Calculated properties

PET-OMat-S (machine-learned potential) gives neptunium nitride (Fm-3m, #225) a shear modulus (Hill average) of 63.41 GPa, a Young's modulus (Hill average) of 164.6 GPa, an elastic constant C11 of 268.4 GPa, an elastic constant C12 of 68.84 GPa, an elastic constant C44 of 46.43 GPa and a Poisson's ratio (Hill average) of 0.297.
r²SCAN predicts that HfZr2Ni4Bi2Sb2 (I-42m, #121) (at 300 K) has a median free path (heat carriers) of 84 nm, a median speed (heat carriers) of 2.4 km/s and a median lifetime (heat carriers) of 33 ps.
r²SCAN+U+rVV10 gives BaMnO2At (Cmcm, #63) a mean electron mass of 2.60 m_e.
r²SCAN shifted to the HSE06 gap gives K4AcNp3O12 (Im-3m, #229) an onset of direct absorption at 10 per μm of 3.08 eV, a direct absorption at 589 nm of 0.00 per μm and an efficiency of an ideal solar cell 0.5 μm thick by direct absorption of 4.7 %.
HSE06 predicts that yttrium oxyfluoride (P4/nmm, #129) has a calculated band gap of 4.35 eV. Measurements on YOF (R-3m) find a band gap of 7.2 eV (powder).
r²SCAN predicts that ordered Ta3Ga0.5Al0.5 (R-3, #148) has a nearest neighbours (Ta–Ta) of 2.58 Å, a nearest neighbours (Ta–Al) of 2.85 Å and a nearest neighbours (Ta–Ga) of 2.86 Å.
r²SCAN gives CsLi2AsBr6 (R-3) a lowest optical phonon at the zone centre (negative if imaginary) of 32.23 cm⁻¹, a mean electronic relative permittivity of 3.257, a long-wavelength refractive index (mean over directions) of 1.805 and a birefringence (extraordinary less ordinary index) of -0.216.
r²SCAN with HSE06 band edges predicts that a S_{P} center in Ag3P11 (Cm, #8) (site 2a at 0.81 0 0.04, in the growth that favours it most) has a formation energy with Fermi level at valence band top (charge +1) of 0.19 eV, a formation energy with Fermi level at valence band top (charge 0) of 1.12 eV and a formation energy with Fermi level at valence band top (charge -1) of 2.08 eV.
r²SCAN gives ScIr2Si4 (Pnma) a colour CIELAB (L*) of 72, a colour CIELAB (a*) of -2, a colour CIELAB (b*) of 0.00 and a colour CIELAB (C*) of 2.
MACE-MPA-0 (machine-learned potential) gives ordered Mn2CoSn0.5Si0.5 (P-4m2, #115) (1 + 1 superlattice) a volume of 12.3 Å³/atom.
optB88-vdW predicts that a Mg_{Ni}^0 center (16-fold site) in MgNi3 (P-4m2, #115) (24-atom cell, Mg-rich) (remark: doubtful: it includes the strain energy of another functional's geometry) has a defect formation energy of -1.30 eV.
r²SCAN+rVV10 and r²SCAN gives AgInTeSe (Cc, #9) a largest shear thickness coupling k2 of 2.0 %, a largest clamped film e31f of 0.23 C/m² and a largest harvesting figure of 0.5 GPa.